Computed values

When Mg5Zn3 [I4/mcm] is calculated with r²SCAN, the imaginary part of the dielectric constant due to interband transitions at 3 eV is 4.2 and the imaginary part of the dielectric constant due to interband transitions at 5 eV is 1.1.

We ran HSE on a nitrogen substitutional on oxygen in non-crystalline La2Si2O7 (remark: this method missed its lab check; a learned potential made the glass) and found that its standard deviation over sites of the vertical charge transition level above the VBM, charge 0 to +1 is 0.17 eV, its standard deviation over sites of the vertical charge transition level above the VBM, charge 0 to -1 is 0.22 eV and its standard deviation over sites of the vertical charge transition level above the VBM, charge -1 to 0 is 0.41 eV.

When La2FeRuSi2 [P-4m2] is calculated with r²SCAN + SOC, the MAE per unit volume is -0.25 MJ/m³ and the E_MCA is -0.19 meV per magnetic atom.

When zirconolite (CaZrTi2O7) [C2/c] is calculated with r²SCAN, the electric field gradient V_zz at Ca is -1.12 ×10²¹ V/m², the electric field gradient asymmetry η at the calcium nucleus is 0.60, the abs(C_Q) for Ca is 1.11 MHz, the highest-frequency Ca NQR line is 0.228 MHz, the electric field gradient V_zz at Zr is 4.56 ×10²¹ V/m² and the electric field gradient asymmetry η at the zirconium nucleus is 0.45.

We ran r²SCAN on Mg3Pd [P63cm] and found that its cell volume per atom is 19.2 Å3/atom. As measured, Mg3Pd (P63cm) has a volume of 19.39 Å³/atom (293 K, diffraction).

We ran GGA-PBEsol on SrCaSn2Te4 [P2/m] and found that its formation energy per atom is -0.94 eV/atom.

We ran r²SCAN+rVV10 on non-crystalline Zn–Al–In–Sn–O (13.4 at.% Zn, 13 at.% Al, 11.7 at.% In, 3.8 at.% Sn and 58.1 at.% O) (remark: a learned potential made the glass) and found that its mass density is 5.28 g/cm3.

When free carriers (electrons) in zinc-blende gallium(III) antimonide is calculated with r²SCAN + SOC (remark: The undoped crystal's own electrons and holes change the coefficient by 10 μV/K or more up to 10¹⁸ per cm³ at 600 K and up to 10¹⁹ at 900 K, and the second set's often at heavier doping and lower temperature too. Those values hang on the gap, and on giving electrons and holes the same relaxation time. r2SCAN usually makes a gap too narrow. HSE06 gives these bands a gap of 0.66 eV), the absolute Seebeck coefficient S(T = 300 K) at doping level N = 1e+18 cm⁻³ is -143 μV/K, the absolute Seebeck coefficient S(T = 300 K) at doping level N = 1e+19 cm⁻³ is -164 μV/K and the absolute Seebeck coefficient S(T = 300 K) at doping level N = 1e+20 cm⁻³ is -78 μV/K.

We ran r²SCAN+U on InTiMoO6 [P42nm] and found that its total magnetic moment per atom is 0.00 μB per atom.

We ran HSE on Ag3(HSeO4)(SeO4) [P1] and found that its calculated band gap E_g is 2.61 eV.

We ran PET-OMAD-S (machine-learned potential) on potassium azide [R-3m] and found that its elastic stiffness coefficient c44 is 1.32 GPa, its Poisson's ratio ν_H in the Hill approximation is 0.394, its longitudinal acoustic velocity (polycrystalline average) is 3.605 km s⁻¹, its aggregate shear-wave velocity V_S is 1.505 km s⁻¹ and its Θ_D (elastic) is 185.9 K.

When PtHg [P4/mmm] is calculated with r²SCAN, the DOS at E_F with SOC is 0.25 per eV per atom.

When LiTl3Pu2S6 [C2/m] is calculated with r²SCAN+rVV10 shifted to the HSE06 gap, the calculated excess of the optical onset over the energy gap is 0.34 eV, the absorption threshold for vertical transitions at α = 10 μm⁻¹ is 1.79 eV, the direct contribution to the absorption coefficient at 589 nm is 8.8 per μm and the photovoltaic efficiency limit of a 0.5 μm film from direct optical transitions is 26.1 %.

When K2SrUTe4 [P2/m] is calculated with r²SCAN+rVV10, the electric field gradient V_zz at Sr is 1.51 ×10²¹ V/m², the electric field gradient asymmetry η at the strontium nucleus is 0.83, the abs(C_Q) for Sr is 11.1 MHz and the highest-frequency Sr NQR line is 1.75 MHz.

We ran r²SCAN on Sr2MgRh4Ga3 [P-4m2] and found that its resistivity–mean free path product along the worst axis is 38.7 ×10⁻¹⁶ Ω m².

We ran r²SCAN on Sc6RhSb2 [P-62m] and found that its electric field gradient V_zz at Rh is 9.86 ×10²¹ V/m², its electric field gradient asymmetry η at the rhodium nucleus is 0.00, its electric field gradient V_zz at Sb is -1.02 ×10²¹ V/m², its electric field gradient asymmetry η at the antimony nucleus is 0.00, its abs(C_Q) for Sb is 13.4 MHz and its highest-frequency Sb NQR line is 4.03 MHz.

When free carriers (electrons) in Sr4Hf3O10 [I4/mmm] is calculated with r²SCAN + SOC, the (PF/τ)_max (300 K) is 4.6 ×10¹⁰ W/(m K² s), the (PF/τ)_max (600 K) is 13 ×10¹⁰ W/(m K² s) and the (PF/τ)_max (900 K) is 29 ×10¹⁰ W/(m K² s).

When YMnPaO6 [P312] is calculated with r²SCAN+U, the energy above the hull (EAH) is 192 meV/atom, the ρ is 6.79 g/cm3 and the energy of formation including the spin-orbit interaction is -3.179 eV/atom.

When Y2Si3O3N4 [P-421m] is calculated with r²SCAN, the maximum longitudinal piezoelectric modulus e is 0.36 C/m², the maximum longitudinal piezoelectric strain constant is 2.0 pC/N, the maximum shear piezoelectric coefficient d is 4.8 pC/N, the magnitude of d_h is 0.0 pC/N, the maximum longitudinal piezoelectric voltage coefficient is 17.2 mV m/N and the maximum piezoelectric coupling k² for the thickness mode is 0.4 %.

We ran HSE on a carbon self-interstitial in 4H-carborundum [P63mc] and found that its zero-phonon line (ZPL) for electron capture at q = +1 is 1.61 eV, its relaxation energy for electron capture in charge state +1 is 0.49 eV, its mean energy of the phonons coupled to electron capture by a center of charge +1 is 112 meV, its HR factor S, lower limit (e⁻ capture, charge state +1) is 4.4, its classical CC-diagram barrier to nonradiative electron trapping by a defect of charge +1 is 0.63 eV and its PL peak position for radiative electron capture by the +1 charge state is 1.12 eV.

When ZrPdAuIn [F-43m] is calculated with r²SCAN, the cell volume per atom is 18.6 Å3/atom.

We ran r²SCAN+rVV10 on Mn2CrS6 [C2/m] and found that its bulk elastic modulus is 42 GPa.

When AsS2 [P21] is calculated with r²SCAN+rVV10 and r²SCAN (remark: signs depend on the cell's orientation), the piezoelectric polarisation per unit strain, e34 is 0.03 C/m² and the piezoelectric polarisation per unit strain, e36 is 0.00 C/m².

When Ba2Ag2SbP [P-6m2] is calculated with r²SCAN + SOC (remark: The undoped crystal's own electrons and holes change the coefficient by 10 μV/K or more up to 10¹⁸ per cm³ at 300 K, up to 10¹⁹ at 600 K and up to 10²⁰ at 900 K, and the second set's often at heavier doping and lower temperature too. Those values hang on the gap, and on giving electrons and holes the same relaxation time. r2SCAN usually makes a gap too narrow. HSE06 gives these bands a gap of 0.38 eV), the intrinsic a-axis conductivity per unit relaxation time (σ_a/τ) at T = 300 K is 0.25 ×10¹⁸ per Ω m s, the intrinsic a-axis conductivity per unit relaxation time (σ_a/τ) at T = 600 K is 2.1 ×10¹⁸ per Ω m s, the intrinsic a-axis conductivity per unit relaxation time (σ_a/τ) at T = 900 K is 5.8 ×10¹⁸ per Ω m s, the σ_c/τ (undoped, 300 K) is 0.034 ×10¹⁸ per Ω m s, the σ_c/τ (undoped, 600 K) is 0.27 ×10¹⁸ per Ω m s and the σ_c/τ (undoped, 900 K) is 0.60 ×10¹⁸ per Ω m s.